Crystal; Symmetry; Theory; Maximum fraction of atoms other than O and H dissolved or released as gas at pH 7 between −0.7 and 0.7 V [%]; Pilling–Bedworth ratio for the O-containing solids formed at the material's least stable point from −0.7 to 0.7 V at pH 7; max. ΔG_pbx (pH 7, −0.7 to 0.7 V) [eV/atom]
Cd3 Cs2 Se4; Ibam; a Pourbaix diagram (r²SCAN+rVV10, with tabulated energies of ions and oxides); 100; 0.0; 0.60